Task: estimate the MACE-MPA-0 (machine-learned potential) result for Cu₂CoAl (space group P4mm, No. 99).
Answer: volume 12 Å³ per atom

Task: estimate the r²SCAN+rVV10 result for AlSrSiH (space group P3m1, No. 156).
Answer: volume 19 Å³ per atom

Task: estimate the DFT-PBEsol result for GaAl₅N₄AsP (space group P3, No. 143).
Answer: formation energy -0.8 eV per atom

Q: What does DFT-r2SCAN give for TaB₂Se₄ (space group P3m1, No. 156)?
A: The volume is 20 Å³ per atom.

Q: What does DFT-PBEsol give for CuPdCaGe₂ (space group I4̄m2, No. 119) (wavelength: 633, thickness: 10)?
A: The least plasma energy over polarisations is 5.30 eV, the ratio of the second-greatest to the greatest of the three principal plasma energies is 0.82, the reflectance at 633 nm is 55 %, the plasmonic quality −ε1/ε2 at 633 nm is 0.50, the lightness L* is 70 and the redness a* is 13.

Task: estimate the r²SCAN+U result for Lu₂CeLaO₆ (space group Pmc2₁, No. 26).
Answer: density 8.28 g/cm³ and energy above competing phases 6 meV/atom

Q: What does DFT-r2SCAN give for Aurivillius-phase Ta₂Bi₂BaO₉ (space group I4/mmm, No. 139)?
A: The magnetic moment is 0.0 μB per atom.

Q: What does DFT-r2SCAN give for ThOTe (space group P4/nmm, No. 129)?
A: The volume is 24 Å³ per atom.
In the lab, it shows a volume of 21.27 Å³/atom (100 K, diffraction).

Task: estimate the r²SCAN+D4 result for GeICl (space group P3m1).
Answer: exfoliation energy 10.6 meV/Å²

Q: What does DFT-r2SCAN give for Rh₂P (space group Fm3̄m, No. 225)?
A: The calculated band gap is 0.0 eV.
In the lab, it shows a band gap of 0 eV (C1, a metal, no gap).

Q: What does DFT-r2SCAN give for RhLuGd₂S₆ (space group P2₁/c, No. 14)?
A: The density is 6.26 g/cm³, the energy above competing phases is 67 meV/atom and the cohesive energy is 5.40 eV/atom.

Q: What does PBEsol with the coupling to phonons give for Al₃La (space group Pm3̄m, No. 221)?
A: The Sommerfeld coefficient γ is 5.49 mJ/(mol K²).

Task: estimate the PW91 result for ZrHf₂C₂N (space group P3̄m1, No. 164) (lattice parameters set to Hf₂TaC₂N values).
Answer: density of states within about 0.2 eV of the Fermi level 0.162 states/eV per atom

Task: estimate the r²SCAN+rVV10 result for Ca₂BaBr₆ (space group P2₁/c, No. 14).
Answer: magnetic moment 0.0 μB per atom

Q: What does r²SCAN+U+rVV10 give for RuMnLiBr₆ (space group P312, No. 149)?
A: The formation energy is -0.9 eV per atom.

Q: What does DFT-r2SCAN give for AlB2-type ZrB₂ ((101̄0) biaxial strain, ε = -1%)?
A: The electron-phonon coupling constant λ is 0.124 and the electrons' mean free path at 300 K is 50.05 nm.

Q: What does the RPA on the volume (on PBEsol's orbitals) give for AuNaO (space group I4/mmm, No. 139)?
A: The volume by the RPA is 17.08 Å³ per atom.

Q: What does DFT-r2SCAN give for ordered CuAl₀.₅In₀.₅Te₂ (space group I4̄, No. 82)?
A: The hole mass (harmonic mean over directions) is 0.227 m_e.

Task: estimate the PBEsol result for ZrO2: monoclinic ZrO2 with 2 Al and 1 Cl added, and 2 Zr removed, in charge state −1, structure 8a3fea.
Answer: energy from the start -0.64 eV

Q: What does r²SCAN+rVV10 give for GaMnLiAs₂ (space group Pmmn, No. 59)?
A: The volume is 20 Å³ per atom.

Task: estimate the DFT-PBEsol result for NbNaS₂ (space group P6₃/mmc, No. 194).
Answer: volume 17 Å³ per atom
In the lab, NbNaS2 (P63/mmc) shows a volume of 17.81 Å³/atom (diffraction).

Q: What does DFT-PBEsol give for MoHfCN (space group P3m1, No. 156)?
A: The elastic Debye temperature is 589.9 K.

Task: estimate the DFT-PBE result for KNaZnTe2 (space group C2/m).
Answer: calculated band gap 1.9 eV

Q: What does DFT-r2SCAN give for LuKO₂ (space group R3̄m, No. 166)?
A: The density is 6.72 g/cm³, the energy above competing phases is -166 meV/atom and the cohesive energy is 5.73 eV/atom.